tetragonal Ti3CrNi12 [P4/mmm] was studied in DFT (r2SCAN), where its energy above hull equals 23 meV/atom, its cohesive energy equals 4.91 eV/atom, its states at Fermi level equals 0.57 per eV per atom, its unenhanced Sommerfeld coefficient equals 21.3 mJ/(mol K²) and its density equals 8.26 g/cm³.
orthorhombic YZn3 [Pmmn] was studied in DFT (r2SCAN), where its energy above hull equals 33 meV/atom, its cohesive energy equals 2.51 eV/atom, its states at Fermi level equals 0.51 per eV per atom, its unenhanced Sommerfeld coefficient equals 4.80 mJ/(mol K²) and its density equals 6.42 g/cm³.
rhombohedral BaZn2Ga [R-3m] was studied in DFT (r2SCAN), where its energy above hull equals 101 meV/atom, its cohesive energy equals 2.23 eV/atom, its states at Fermi level equals 0.66 per eV per atom, its unenhanced Sommerfeld coefficient equals 6.24 mJ/(mol K²) and its density equals 5.70 g/cm³.
tetragonal Y4Co3In16 [P4/mmm] was studied in DFT (r2SCAN), where its energy above hull equals 34 meV/atom, its cohesive energy equals 3.34 eV/atom, its states at Fermi level equals 0.24 per eV per atom, its unenhanced Sommerfeld coefficient equals 12.9 mJ/(mol K²) and its density equals 7.66 g/cm³.
Within DFT (r2SCAN), cubic NiCu7 [Fm-3m] is found to have a vibrational entropy (50 K) of 15.2 J/(mol K), a vibrational entropy (100 K) of 69.6 J/(mol K), a vibrational entropy (200 K) of 172.8 J/(mol K), a vibrational entropy (298 K) of 244.8 J/(mol K), a vibrational entropy (600 K) of 379.2 J/(mol K) and a vibrational entropy (1000 K) of 480.0 J/(mol K).
Within DFT (r2SCAN), orthorhombic Tm3Ir [Pnma] (remark: 4f levels left out) is found to have an energy above hull of 0.0 meV/atom, a states at Fermi level of 0.73 per eV per atom, an unenhanced Sommerfeld coefficient of 6.84 mJ/(mol K²), a density of 11.53 g/cm³ and a formation energy with spin-orbit coupling of -0.715 eV/atom.
hexagonal WRu3 [P-6m2] was studied in DFT (r2SCAN), where its vibrational entropy (50 K) equals 8.8 J/(mol K), its vibrational entropy (100 K) equals 38.4 J/(mol K), its vibrational entropy (200 K) equals 92.0 J/(mol K), its vibrational entropy (298 K) equals 128.4 J/(mol K), its vibrational entropy (600 K) equals 196.0 J/(mol K) and its vibrational entropy (1000 K) equals 246.4 J/(mol K).
Within DFT-PBEsol, tetragonal SnTe3 [P4/mmm] is found to have an entropy at 298.15 K of 201.28 J/(mol K).
Within DFT (r2SCAN), tetragonal CaPt5P [P4/mmm] is found to have an energy above hull of 85 meV/atom, a cohesive energy of 5.49 eV/atom, a states at Fermi level of 0.33 per eV per atom, an unenhanced Sommerfeld coefficient of 5.53 mJ/(mol K²), a density of 15.42 g/cm³ and a formation energy with spin-orbit coupling of -0.602 eV/atom.
monoclinic MgNiZn11 [C2/m] was studied in DFT (r2SCAN), where its energy above hull equals 50 meV/atom, its cohesive energy equals 1.81 eV/atom, its states at Fermi level equals 0.32 per eV per atom, its unenhanced Sommerfeld coefficient equals 9.8 mJ/(mol K²) and its density equals 7.09 g/cm³.
tetragonal CaMg8Ga4 [I4/mmm] was studied in DFT (r2SCAN), where its energy above hull equals 46 meV/atom, its cohesive energy equals 2.26 eV/atom, its states at Fermi level equals 0.34 per eV per atom, its unenhanced Sommerfeld coefficient equals 10.5 mJ/(mol K²) and its density equals 3.14 g/cm³.
Within PBEsol+DMFT, cubic Co3Ni [Pm-3m] is found to have an electronic heat capacity coefficient γ of 83.04 mJ/(mol K²).
Within r2SCAN, harmonic, monoclinic MgB2C6 [P21/c] is found to have a ratio of the lowest phonon gap's upper edge to its lower (1 if there is no gap) by r2SCAN of 1, a zero-point energy by r2SCAN of 145.1 meV per atom and a vibrational entropy at 298 K by r2SCAN of 71.1 J/(mol K).
Within PET-OMAD-S (machine-learned potential), BaMoO4 [I41/amd] is found to have a lowest optical phonon at the zone centre (negative if imaginary) of 59.82 cm⁻¹, a mean linear thermal expansion coefficient at 300 K of 6.450 10⁻⁶/K, a mean Grüneisen parameter at 300 K of 0.591, a heat capacity at constant pressure at 300 K of 117.78 J/(mol K) and an entropy at 298.15 K of 160.56 J/(mol K). Experimentally, BaMoO4 (I41/a) has a linear thermal expansion coefficient of 8.53 10⁻⁶/K (powder, 298 to 1273 K, high-temperature X-ray diffraction), a heat capacity of 114.7 J/(mol K) (298 K) and a standard entropy of 142 J/(mol K) (precipitated).
monoclinic La3Pt2Ge4 [C2/m] was studied in DFT (r2SCAN), where its energy above hull equals 85 meV/atom, its cohesive energy equals 5.32 eV/atom, its states at Fermi level equals 0.49 per eV per atom, its unenhanced Sommerfeld coefficient equals 10.53 mJ/(mol K²), its density equals 8.91 g/cm³ and its formation energy with spin-orbit coupling equals -1.021 eV/atom.
Within DFT (r2SCAN), hexagonal K6InO4 [P63mc] is found to have an energy above hull of 63 meV/atom, a cohesive energy of 2.99 eV/atom, a states at Fermi level of 0.09 per eV per atom, an unenhanced Sommerfeld coefficient of 2.2 mJ/(mol K²) and a density of 2.93 g/cm³.
Within DFT (r2SCAN), tetragonal La2SnGe2 [P4/mbm] is found to have an energy above hull of 0.0 meV/atom, a cohesive energy of 4.65 eV/atom, a states at Fermi level of 0.43 per eV per atom, an unenhanced Sommerfeld coefficient of 5.05 mJ/(mol K²), a density of 6.76 g/cm³ and a formation energy with spin-orbit coupling of -0.872 eV/atom.
tetragonal ZrOTe [P4/nmm] was studied in r2SCAN+rVV10, harmonic, where its ratio of the lowest phonon gap's upper edge to its lower (1 if there is no gap) by r2SCAN equals 1.07, its zero-point energy by r2SCAN equals 45.6 meV per atom and its vibrational entropy at 298 K by r2SCAN equals 85.2 J/(mol K).
Within PBEsol+DMFT, monoclinic LaRhGe [C2/m] is found to have an electronic heat capacity coefficient γ of 3.429 mJ/(mol K²).
Within DFT (r2SCAN), cubic Rb2PdF6 [Fm-3m] is found to have a vibrational entropy (50 K) of 45.9 J/(mol K), a vibrational entropy (100 K) of 111.6 J/(mol K), a vibrational entropy (200 K) of 211.5 J/(mol K), a vibrational entropy (298 K) of 283.5 J/(mol K), a vibrational entropy (600 K) of 427.5 J/(mol K) and a vibrational entropy (1000 K) of 538.2 J/(mol K).
orthorhombic Ba5RhAu2 [Pbam] was studied in DFT (r2SCAN), where its energy above hull equals 0.0 meV/atom, its cohesive energy equals 3.32 eV/atom, its states at Fermi level equals 0.71 per eV per atom, its unenhanced Sommerfeld coefficient equals 13.44 mJ/(mol K²), its density equals 6.59 g/cm³ and its formation energy with spin-orbit coupling equals -0.509 eV/atom.
Within r2SCAN+rVV10, Al0.52Hf0.38Si0.1O0.7N0.7 glass (remark: a learned potential made the glass) is found to have a vibrational entropy at 300 K of 1.91 k_B per atom and a zero-point energy of 83.8 meV/atom.
Within PET-MAD, harmonic, at constant volume, on a structure that the potential relaxed and DFT didn't, orthorhombic Zr2GeN4 [Pmma] is found to have a harmonic heat capacity at 298 K by a learned potential of 126.7 J/(mol K).
Within DFT (r2SCAN), tetragonal RhIrTaO6 [P42nm] is found to have an energy above hull of 45 meV/atom, a cohesive energy of 5.91 eV/atom, a states at Fermi level of 0.04 per eV per atom, an unenhanced Sommerfeld coefficient of 0.81 mJ/(mol K²), a density of 9.56 g/cm³ and a formation energy with spin-orbit coupling of -1.747 eV/atom.